Within DFT-r2SCAN, Ge₂Ir₂Tb (space group P4/nmm) (remark: metallic, and in good metals electrons carry most of the heat) is found to have a bulk over shear modulus of 3.33, a longitudinal sound speed of 4.38 km/s, a transverse sound speed of 2.03 km/s, a mean sound speed of 2.29 km/s, a Debye temperature of 261 K and a minimum lattice thermal conductivity of 0.69 W/(m K).
Within DFT-r2SCAN, AgPd₄V (space group Pmmm) (remark: metallic, and in good metals electrons carry most of the heat) is found to have a bulk over shear modulus of 2.64, a longitudinal sound speed of 4.79 km/s, a transverse sound speed of 2.40 km/s, a mean sound speed of 2.70 km/s, a Debye temperature of 325 K and a minimum lattice thermal conductivity of 0.88 W/(m K).
Within DFT-r2SCAN, O₆SnTi₂ (space group P3̄1m) is found to have a bulk over shear modulus of 1.86, a longitudinal sound speed of 8.45 km/s, a transverse sound speed of 4.73 km/s, a mean sound speed of 5.26 km/s, a Debye temperature of 710 K and a minimum lattice thermal conductivity of 2.0 W/(m K).
SrPdAgZn (space group R3m) was studied in DFT-r2SCAN (remark: metallic, and in good metals electrons carry most of the heat), where its bulk over shear modulus equals 2.28, its longitudinal sound speed equals 3.55 km/s, its transverse sound speed equals 1.87 km/s, its mean sound speed equals 2.09 km/s, its Debye temperature equals 219 K and its minimum lattice thermal conductivity equals 0.50 W/(m K).
Ca₄In₅Y (space group P4/mmm) was studied in DFT-r2SCAN (remark: metallic, and in good metals electrons carry most of the heat), where its bulk over shear modulus equals 1.74, its longitudinal sound speed equals 3.87 km/s, its transverse sound speed equals 2.21 km/s, its mean sound speed equals 2.45 km/s, its Debye temperature equals 241 K and its minimum lattice thermal conductivity equals 0.50 W/(m K).
Within r²SCAN+rVV10, Ba₂(C₂HO₄)₂(C₂O₄)·2H₂O (space group P2₁/c) is found to have a bulk over shear modulus of 3.53, a longitudinal sound speed of 3.91 km/s, a transverse sound speed of 1.77 km/s, a mean sound speed of 2.00 km/s, a Debye temperature of 262 K and a minimum lattice thermal conductivity of 0.80 W/(m K).
Within DFT-r2SCAN, Al₃LaMg (space group I4̄m2) (remark: metallic, and in good metals electrons carry most of the heat) is found to have a bulk over shear modulus of 1.56, a longitudinal sound speed of 5.77 km/s, a transverse sound speed of 3.39 km/s, a mean sound speed of 3.76 km/s, a Debye temperature of 397 K and a minimum lattice thermal conductivity of 0.88 W/(m K).
Within r²SCAN+rVV10, BaF₁₀S₂ (space group C2/c) is found to have a bulk over shear modulus of 2.30, a longitudinal sound speed of 2.93 km/s, a transverse sound speed of 1.54 km/s, a mean sound speed of 1.72 km/s, a Debye temperature of 211 K and a minimum lattice thermal conductivity of 0.57 W/(m K).
Ac₂BaBeS₅ (space group I4/mcm) was studied in DFT-r2SCAN, where its bulk over shear modulus equals 1.65, its longitudinal sound speed equals 4.50 km/s, its transverse sound speed equals 2.60 km/s, its mean sound speed equals 2.89 km/s, its Debye temperature equals 296 K and its minimum lattice thermal conductivity equals 0.64 W/(m K).
Within DFT-r2SCAN, NbCo2Ni (space group P4/mmm) (remark: metallic, and in good metals electrons carry most of the heat) is found to have a bulk over shear modulus of 1.81, a longitudinal sound speed of 6.58 km/s, a transverse sound speed of 3.71 km/s, a mean sound speed of 4.13 km/s, a Debye temperature of 538 K and a minimum lattice thermal conductivity of 1.5 W/(m K).
Within DFT-r2SCAN, Ge₂LaMg₂ (space group I4/mmm) (remark: metallic, and in good metals electrons carry most of the heat) is found to have a bulk over shear modulus of 1.64, a longitudinal sound speed of 4.86 km/s, a transverse sound speed of 2.82 km/s, a mean sound speed of 3.13 km/s, a Debye temperature of 330 K and a minimum lattice thermal conductivity of 0.73 W/(m K).
MoNbS₄ (space group Pm) was studied in r²SCAN+rVV10, where its bulk over shear modulus equals 1.49, its longitudinal sound speed equals 4.71 km/s, its transverse sound speed equals 2.80 km/s, its mean sound speed equals 3.10 km/s, its Debye temperature equals 348 K and its minimum lattice thermal conductivity equals 0.82 W/(m K).
Within DFT-r2SCAN, Pd12AuBi3 (space group P4/mmm) (remark: metallic, and in good metals electrons carry most of the heat) is found to have a bulk over shear modulus of 3.19, a longitudinal sound speed of 4.00 km/s, a transverse sound speed of 1.88 km/s, a mean sound speed of 2.12 km/s, a Debye temperature of 246 K and a minimum lattice thermal conductivity of 0.66 W/(m K).
MoPd₆Ti (space group Pmm2) was studied in DFT-r2SCAN (remark: metallic, and in good metals electrons carry most of the heat), where its bulk over shear modulus equals 3.04, its longitudinal sound speed equals 5.25 km/s, its transverse sound speed equals 2.51 km/s, its mean sound speed equals 2.83 km/s, its Debye temperature equals 343 K and its minimum lattice thermal conductivity equals 0.95 W/(m K).
Ca(SCN)₂·4H₂O (space group P3₂21) was studied in r²SCAN+rVV10, where its bulk over shear modulus equals 2.46, its longitudinal sound speed equals 4.69 km/s, its transverse sound speed equals 2.41 km/s, its mean sound speed equals 2.70 km/s, its Debye temperature equals 354 K and its minimum lattice thermal conductivity equals 1.0 W/(m K).
Within DFT-r2SCAN, La₃PdRh₂Sn₃ (space group P6̄2m) (remark: metallic, and in good metals electrons carry most of the heat) is found to have a bulk over shear modulus of 2.44, a longitudinal sound speed of 4.16 km/s, a transverse sound speed of 2.14 km/s, a mean sound speed of 2.40 km/s, a Debye temperature of 250 K and a minimum lattice thermal conductivity of 0.58 W/(m K).
AlCu₂InS₄ (space group I4̄) was studied in DFT-r2SCAN, where its bulk over shear modulus equals 2.54, its longitudinal sound speed equals 5.41 km/s, its transverse sound speed equals 2.75 km/s, its mean sound speed equals 3.08 km/s, its Debye temperature equals 340 K and its minimum lattice thermal conductivity equals 0.83 W/(m K).
Within DFT-r2SCAN, Mg₃Rh₂Zn₄ (space group C2/m) (remark: metallic, and in good metals electrons carry most of the heat) is found to have a bulk over shear modulus of 2.65, a longitudinal sound speed of 4.80 km/s, a transverse sound speed of 2.40 km/s, a mean sound speed of 2.70 km/s, a Debye temperature of 326 K and a minimum lattice thermal conductivity of 0.88 W/(m K).
Er₅NiPb₃ (space group P6₃/mcm) was studied in DFT-r2SCAN (remark: metallic, and in good metals electrons carry most of the heat), where its bulk over shear modulus equals 1.75, its longitudinal sound speed equals 3.29 km/s, its transverse sound speed equals 1.87 km/s, its mean sound speed equals 2.08 km/s, its Debye temperature equals 209 K and its minimum lattice thermal conductivity equals 0.45 W/(m K).
Within DFT-r2SCAN, TiCo5 (space group Cmmm) (remark: metallic, and in good metals electrons carry most of the heat) is found to have a bulk over shear modulus of 2.39, a longitudinal sound speed of 6.03 km/s, a transverse sound speed of 3.13 km/s, a mean sound speed of 3.50 km/s, a Debye temperature of 463 K and a minimum lattice thermal conductivity of 1.3 W/(m K).
YNi4Zn (space group Cmmm) was studied in DFT-r2SCAN (remark: metallic, and in good metals electrons carry most of the heat), where its bulk over shear modulus equals 2.19, its longitudinal sound speed equals 5.55 km/s, its transverse sound speed equals 2.96 km/s, its mean sound speed equals 3.31 km/s, its Debye temperature equals 411 K and its minimum lattice thermal conductivity equals 1.1 W/(m K).
MgNi₂P (space group Pnma) was studied in DFT-r2SCAN (remark: metallic, and in good metals electrons carry most of the heat), where its bulk over shear modulus equals 2.18, its longitudinal sound speed equals 6.48 km/s, its transverse sound speed equals 3.46 km/s, its mean sound speed equals 3.86 km/s, its Debye temperature equals 495 K and its minimum lattice thermal conductivity equals 1.4 W/(m K).
Within DFT-r2SCAN, MoTaV₄ (space group F4̄3m) (remark: metallic, and in good metals electrons carry most of the heat) is found to have a bulk over shear modulus of 2.66, a longitudinal sound speed of 6.03 km/s, a transverse sound speed of 3.02 km/s, a mean sound speed of 3.39 km/s, a Debye temperature of 413 K and a minimum lattice thermal conductivity of 1.1 W/(m K).
Within DFT-r2SCAN, Au₂IrSc₈ (space group C2/m) (remark: metallic, and in good metals electrons carry most of the heat) is found to have a bulk over shear modulus of 2.05, a longitudinal sound speed of 4.66 km/s, a transverse sound speed of 2.53 km/s, a mean sound speed of 2.83 km/s, a Debye temperature of 304 K and a minimum lattice thermal conductivity of 0.71 W/(m K).
Within DFT-r2SCAN, Ba₂IrNiZn₆ (space group R3̄m) (remark: metallic, and in good metals electrons carry most of the heat) is found to have a bulk over shear modulus of 2.32, a longitudinal sound speed of 3.73 km/s, a transverse sound speed of 1.95 km/s, a mean sound speed of 2.18 km/s, a Debye temperature of 234 K and a minimum lattice thermal conductivity of 0.55 W/(m K).
Within DFT-r2SCAN, SrRh2(P2O7)2 (space group P-1) is found to have a bulk over shear modulus of 1.88, a longitudinal sound speed of 6.05 km/s, a transverse sound speed of 3.37 km/s, a mean sound speed of 3.75 km/s, a Debye temperature of 488 K and a minimum lattice thermal conductivity of 1.4 W/(m K).
La₂Mg₆Y (space group P6/mmm) was studied in DFT-r2SCAN (remark: metallic, and in good metals electrons carry most of the heat), where its bulk over shear modulus equals 1.49, its longitudinal sound speed equals 4.49 km/s, its transverse sound speed equals 2.67 km/s, its mean sound speed equals 2.96 km/s, its Debye temperature equals 291 K and its minimum lattice thermal conductivity equals 0.60 W/(m K).
Within r²SCAN+rVV10, B₄Br₅La₄ (space group C2/m) (remark: metallic, and in good metals electrons carry most of the heat) is found to have a bulk over shear modulus of 1.53, a longitudinal sound speed of 3.25 km/s, a transverse sound speed of 1.92 km/s, a mean sound speed of 2.13 km/s, a Debye temperature of 215 K and a minimum lattice thermal conductivity of 0.45 W/(m K).
Within r²SCAN+rVV10, AlAu₂InTe₄ (space group I4̄) is found to have a bulk over shear modulus of 3.15, a longitudinal sound speed of 3.35 km/s, a transverse sound speed of 1.58 km/s, a mean sound speed of 1.78 km/s, a Debye temperature of 169 K and a minimum lattice thermal conductivity of 0.37 W/(m K).
O₁₃Te₅Y₂ (space group P1̄) was studied in r²SCAN+rVV10, where its bulk over shear modulus equals 1.45, its longitudinal sound speed equals 4.00 km/s, its transverse sound speed equals 2.40 km/s, its mean sound speed equals 2.65 km/s, its Debye temperature equals 320 K and its minimum lattice thermal conductivity equals 0.80 W/(m K).
InNi₂O₆Sb (space group R3) was studied in r²SCAN+U, where its bulk over shear modulus equals 2.22, its longitudinal sound speed equals 6.65 km/s, its transverse sound speed equals 3.52 km/s, its mean sound speed equals 3.94 km/s, its Debye temperature equals 526 K and its minimum lattice thermal conductivity equals 1.5 W/(m K).
In experiments on PRuZr (P-62m), the Debye temperature is 345 K (calorimetric, low-temperature specific heat). hexagonal PRuZr was studied in DFT-r2SCAN (remark: metallic, and in good metals electrons carry most of the heat), where its bulk over shear modulus equals 2.35, its longitudinal sound speed equals 6.57 km/s, its transverse sound speed equals 3.43 km/s, its mean sound speed equals 3.84 km/s, its Debye temperature equals 461 K and its minimum lattice thermal conductivity equals 1.2 W/(m K).